Calculated properties

- Sr2Ag2ZrS5 [C2/m], holes: r2SCAN + spin-orbit coupling (remark: The undoped crystal's own electrons and holes change the coefficient by 10 μV/K or more up to 10¹⁸ per cm³ at 600 K and up to 10¹⁹ at 900 K, and the second set's often at heavier doping and lower temperature too. Those values, of which some even have their sign reversed, hang on the gap, and on giving electrons and holes the same relaxation time. r2SCAN usually makes a gap too narrow. HSE06 gives these bands a gap of 1.16 eV) Seebeck coefficient α for a doping density of 1e+18/cm³ at 600 K 505 μV K⁻¹, Seebeck coefficient α for a doping density of 1e+19/cm³ at 600 K 357 μV K⁻¹, Seebeck coefficient α for a doping density of 1e+20/cm³ at 600 K 176 μV K⁻¹, Seebeck coefficient α for a doping density of 1e+21/cm³ at 600 K 63 μV K⁻¹
- W3Ti [Immm]: r2SCAN real dielectric function ε1(633 nm) -2.0, ε2 at 633 nm 26
- Np2TlCs3Se6 [C2/m]: r2SCAN+rVV10 shifted to the HSE06 gap calculated absorption threshold measured from the band-gap energy 0.21 eV, α_direct at λ = 589 nm 6.5 per μm, ideal solar cell efficiency for a 0.5 μm thick absorber with direct absorption only 26.3 %
- (001) Bi3PS3 surface [P21/m], S-terminated, with Bi2P beneath, from the bulk band edges: r2SCAN+rVV10 surface ionization potential (IP) 4.60 eV
- half-Heusler BiNiSc [F-43m], tin-on-bismuth substitution (SnBi), growth conditions most conducive to defect formation: r2SCAN with HSE06 band edges (remark: Its formation energy is below zero at every Fermi level, so either the crystal takes up this defect in bulk, or a competing phase that would limit it isn't listed) defect formation energy ΔHD,q (q = 0, EF = EV) -0.42 eV, defect formation energy ΔHD,q (q = -1, EF = EV) -0.41 eV
- perovskite ZrBaS3, fluorine-on-sulfur substitution (FS), Wyckoff site 4c, atomic coordinates 0.5, 0.25, 0.56: r2SCAN+rVV10 with HSE06 band edges (+/0) thermodynamic transition level above the valence band edge 1.81 eV, (+/0) thermodynamic transition level below the conduction band edge 0.00 eV
- NbLiO2 [P63/mmc]: r2SCAN V/N 9.5 Å³ per atom; vs lab value: volume 9.66 Å³/atom (diffraction)
- ZnTa4Ge [P4/mcc]: r2SCAN stiffness coefficient c11 346 GPa, stiffness coefficient c12 149 GPa, stiffness coefficient c13 132 GPa, stiffness coefficient c33 354 GPa, stiffness coefficient c44 149 GPa, stiffness coefficient c66 126 GPa
- Sc2S [P-3m1], +3.6% uniaxial strain along [1-100]: HSE06 calculated VBM–CBM gap 0.00 eV
- 2H-WSe2, chlorine–oxygen complex (ClSe–OSe): HSE06 (+/0) thermodynamic transition level above the valence band edge 1.15 eV, (+/0) thermodynamic transition level below the conduction band edge 0.29 eV
- WCaSr2O6 [Pmmn]: HSE06 ion-clamped dielectric constant 3.74, RI 1.93, double refraction 0.036, sub-bandgap reflectance 0.101, electronic polarisability 16.2 Å³ per formula unit
- rhombohedral Al4C3, aluminum vacancy (V(Al)) diffusion, ion charge: 3, path: the easiest that leads in all three directions: r2SCAN on a learned potential's paths 3D migration barrier 5.58 eV
- HfPtNiIn [F-43m], (110) surface, 9.0 Å film: MACE-MPA-0 (machine-learned potential) surface energy σ 1.16 J m-2
- IBrCl2 [P-1], at 2 GPa: MACE-MPA-0+D3(BJ) (machine-learned potential) lowest zone-center optical phonon frequency (negative if imaginary) 52.46 cm⁻¹
- AlCu2Co2Ti3 [Pmm2]: PBEsol V/N 13.2 Å³ per atom
- Cd4MgS5 [R3m]: r2SCAN and r2SCAN+rVV10 ordinary refractive index 2.258, nc 2.245